crystal, symmetry, case, method, remark, result, observed
BeGaAlTe4, I-4, "neutral Te vacancy, 35-atom cell", DFT-r2SCAN, -, mean radial displacement of the defect's first coordination shell (positive outward) -0.147 angstrom; displacement d_max of the most displaced host atom 0.756 angstrom, -
V3W4Cr, "P4/mmm, #123", -, DFT-r2SCAN, -, EFG Vzz (Cr) -1.13 ×10²¹ V/m²; asymmetry parameter η of the Cr EFG tensor 0.00; magnitude of CQ(Cr) 4.08 MHz; position of the highest-frequency peak in the chromium NQR spectrum 2.04 MHz, -
Mg2GeO4, "Imma, #74", aluminum-for-germanium substitution (Al(Ge)), r2SCAN with HSE06 band edges, further charges may be stable, (−/0) thermodynamic transition level above the valence band edge 1.80 eV; (−/0) thermodynamic transition level below the conduction band edge 3.13 eV, -
NbOsSb, F-43m, -, MS2, -, calculated E_gap 0.39 eV, -
Te3Se, "P4/mmm, #123", -, r2SCAN+rVV10, -, Te 5s partial density of states at the Fermi level per eV per Te atom 0.029; Te 5p partial density of states at the Fermi level per eV per Te atom 0.49; Se 4p partial density of states at the Fermi level per eV per Se atom 0.46, -
CaAu2, "P63/mmc, #194", -, DFT-r2SCAN, -, V/N 22.6 A^3/atom, CaAu2 (Imma): volume = 21.88 Å³/atom (diffraction)
AcMg2NbN4, "Pmn21, #31", -, DFT-r2SCAN, -, energy separation between the two highest valence bands 0.00 eV, -
ScPt2Pb, "Fm-3m, #225", -, DFT (LDA), -, lowest zone-centre optic mode frequency (negative when imaginary) 52.33 cm^-1, -